Computed values

Ca₃Co₂O₆ in C2/c, #15 by r²SCAN+U -> bulk modulus B 143 GPa [experimental value: Ca3Co2O6 (R-3c): bulk modulus 154 GPa (powder, 295 K, synchrotron XRD in a diamond anvil cell to 32 GPa)]
CrGaO₆Te in P4₂nm, #102 by r²SCAN -> bulk modulus B 219 GPa
F₆SrZn₂ in P3̄1m, #162 by r²SCAN -> bulk modulus B 75 GPa
cubic monostrontium ruthenate by r²SCAN -> bulk modulus B 184 GPa [experimental value: SrRuO3 (Pnma): bulk modulus 171.5 GPa (polycrystal, speeds of sound)]
Bi8Se5STe6 in Pm by PET-MAD-S 1.6+D3(BJ) (machine-learned potential) -> bulk modulus B 34 GPa
Mg₃Pd₄Sn in I4/mmm, #139 by r²SCAN -> bulk modulus B 113 GPa
Fe₂Mg₃O₇ in Cmc2₁, #36 by r²SCAN+U -> bulk modulus B 160 GPa
Bi₁₂Pd₄Sr in Im3̄, #204 by r²SCAN+rVV10 -> bulk modulus B 70 GPa
Heusler MnNi₂Sn in Fm3̄m, #225 by r²SCAN -> bulk modulus B 153 GPa
Pt₃ReSi₄Y₂ in P4̄m2, #115 by r²SCAN -> bulk modulus B 175 GPa
InSbSn in P3m1, #156 by HSEsol+SOC -> bulk modulus B 42 GPa
C₄Ti₃V in R3̄m, #166 by r²SCAN -> bulk modulus B 278 GPa